{"compound": "3R-CuScO₂", "method": "RPBE", "computed Eg [eV]": 2.3, "measured": "optical gap = 3.88 eV (3-layer polytype, powder, UV-vis absorption spectra)"}
{"compound": "PbHgO₃", "space_group": "R3c", "method": "r²SCAN", "total magnetic moment per atom [μ_B/atom]": 0.0}
{"compound": "antifluorite Na₂Se", "system": "+2% biaxial strain in the (001) plane", "method": "GGA-PBE", "energy difference ΔE with respect to the unstrained lattice [meV/atom]": 2.505, "mean biaxial stress (tension positive) [GPa]": 0.960}
{"compound": "Sc₄BiSb₃", "space_group": "Pm3̄m", "method": "PET-OMAD-S (machine-learned potential)", "V/N [Å³/atom]": 25}
{"compound": "zinc blende CdSe", "space_group": "F4̄3m", "system": "at 2 GPa", "method": "LDA", "computed Eg [eV]": 0.4, "measured": "CdSe (zincblende, F-43m) at ambient pressure: band gap = 1.67 eV"}
{"compound": "cubic CsK₂Sb", "method": "the RPA on formation and cohesion (on PBE's orbitals)", "ΔEf^RPA [eV/atom]": -0.53, "cohesive energy in the random-phase approximation [eV/atom]": 1.79}
{"compound": "Li₃TcO₅", "space_group": "C2/m", "method": "r2SCAN+rVV10", "V/N [Å³/atom]": 11}
{"compound": "MgGeN₂", "space_group": "R3m", "system": "+1.5% biaxial strain in the (0001) plane", "method": "PET-MAD-S 1.6 (machine-learned potential)", "V/N [Å³/atom]": 12}
{"compound": "Ti₂TcFe", "space_group": "Fm3̄m", "method": "r²SCAN", "computed Eg [eV]": 0.0}
{"compound": "Hg3S2Cl2", "space_group": "C222", "method": "r²SCAN", "calculated density [g/cm3]": 6.22, "energy above the lowest-energy combination of other phases [meV/atom]": 27, "cohesion energy [eV/atom]": 1.93, "measured": "Hg3S2Cl2 (α (corderoite), body-centred cubic, I213): density = 6.895 g/cm³ (directly measured)"}
{"compound": "R-Nb₂O₅", "system": "element: Li", "method": "r²SCAN", "mean binding energy of lithium atoms occupying interstitial voids [eV/atom]": 1.59, "mean lithium intercalation potential [V]": 1.59, "volumetric strain ΔV/V0 due to filling with Li [%]": 3.2, "incorporated Li content x (atoms/f.u.)": 1, "energy above the convex hull of competing phases when fully loaded with lithium [meV/atom]": 81}
{"compound": "NaCl-type BaSe", "system": "-1.5% uniaxial strain along [110]", "method": "PBEsol+SOC", "computed Eg [eV]": 1.6, "measured": "unstrained BaSe (Fm-3m): band gap = 3.58 eV"}
{"compound": "ordered Mg₀.₅Zn₀.₅Se", "space_group": "P3m1", "system": "(112̄0) surface, 6.2 Å film", "method": "r²SCAN", "valence band maximum below the vacuum level [eV]": 6.2}
{"compound": "La₃H₈", "space_group": "Immm", "method": "r2SCAN+rVV10", "calculated density [g/cm3]": 5.41, "energy above the lowest-energy combination of other phases [meV/atom]": -2, "cohesion energy [eV/atom]": 3.58, "DOS at EF [per eV per atom]": 0.13}
{"compound": "Na4H3Cl", "space_group": "Pm-3m", "method": "AM05", "remark": "doubtful: it includes the strain energy of another functional's geometry", "energy relative to the composition-weighted average of NaCl and NaH in their Fm3̄m forms [meV/atom]": 63.81}
{"compound": "Cs₂LiNbO₄", "space_group": "Cmc2₁", "method": "r²SCAN", "calculated density [g/cm3]": 4.37, "energy above the lowest-energy combination of other phases [meV/atom]": -1, "cohesion energy [eV/atom]": 5.05}
{"compound": "wurtzite GaN", "space_group": "P63mc", "system": "-2% uniaxial strain along [0001]", "method": "LDA", "computed minimum direct band gap [eV]": 2.009, "measured": "unstrained GaN (P63mc): band gap = 3.5 eV (bulk)"}
{"compound": "Tl₂PbSe₃", "space_group": "I4/mmm", "method": "PBEsol with the coupling to phonons", "electronic specific heat coefficient γ [mJ/(mol K²)]": 9.99}
{"compound": "Mn2O3F", "space_group": "Amm2", "method": "r2SCAN+rVV10", "largest local moment [μB]": 3.06, "μ_0M_s [T]": 0.00, "ferromagnetic stabilization energy relative to the lowest competing magnetic order [meV per magnetic atom]": -42.6}
{"compound": "rock salt ScSb", "space_group": "Fm3̄m", "system": "+1% biaxial strain in the (110) plane", "method": "GGA-PBEsol", "lowest zone-center optical phonon frequency (negative if imaginary) [cm^-1]": 208.6, "dimensionless electron–phonon coupling λel-ph": 0.118, "average distance an electron travels between collisions at 300 K [nm]": 24.96}
{"compound": "Li₅OBr₃", "space_group": "Immm", "method": "PBE0", "heat of formation [eV/atom]": -1.7}
{"compound": "Sr3Ga2N4", "space_group": "Pnna", "method": "r²SCAN", "heat of formation [eV/atom]": -0.8}
{"compound": "diamond-cubic Ge", "method": "PBEsol on HSE06 bands + SOC", "mean mobility of electrons over crystal directions at 300 K [cm2/V·s]": 3287, "direction-averaged hole drift mobility at 300 K [cm2/V·s]": 1828, "measured": "electron mobility = 0.39 m²/(V s) (diamond cubic, 298 K), hole mobility = 1900 cm²/(V s) (bulk)"}
{"compound": "B3 ZnO", "system": "at 9 GPa", "method": "r²SCAN", "computed Eg [eV]": 1.2, "measured": "ZnO (zinc blende, F-43m) at ambient pressure: band gap = 3.27 eV"}
{"compound": "BaTiO3", "space_group": "Pm-3m", "system": "on the lattice of SrTiO3", "method": "GW (G0W0@LDA)", "computed minimum direct band gap [eV]": 3.344, "measured": "unstrained BaTiO3 (Pm-3m): band gap = 3.41 eV (thermal gap from high-temperature equilibrium conductivity (above 600 C), conductivity minimum vs PO2)"}
{"compound": "MoP", "space_group": "P6̄m2", "system": "at 4 GPa", "method": "GGA-PBEsol", "bulk modulus B [GPa]": 256, "measured": "MoP (WC-type hexagonal, P-6m2): bulk modulus = 213 GPa (powder, 300 K, high-pressure synchrotron XRD)"}
{"compound": "RbBi₂F₇", "space_group": "Cmmm", "method": "r²SCAN", "heat of formation [eV/atom]": -2.7}
{"compound": "Sr₂Ge₂TeO₉", "space_group": "I222", "method": "GGA-PBEsol", "V/N [Å³/atom]": 13}
{"compound": "TiTcS2Br2", "space_group": "Imm2", "method": "an optimally tuned hybrid with spin-orbit coupling", "computed Eg [eV]": 1.1}
{"compound": "Hf2Ge", "space_group": "I4/mcm", "system": "-2.4% biaxial strain in the (001) plane", "method": "GGA-PBEsol", "strain perpendicular to the (001) plane [%]": 1.539}
{"compound": "NbTe₄", "space_group": "P4/mcc", "method": "r2SCAN+rVV10", "V/N [Å³/atom]": 29, "measured": "volume = 28.88 Å³/atom (diffraction)"}
{"compound": "TiCoH₃", "space_group": "Cmcm", "method": "r²SCAN", "largest local moment [μB]": 1.00, "μ_0M_s [T]": 0.00, "Fermi-level spin polarization magnitude [%]": 0.0, "ferromagnetic stabilization energy relative to the lowest competing magnetic order [meV per magnetic atom]": -27.7}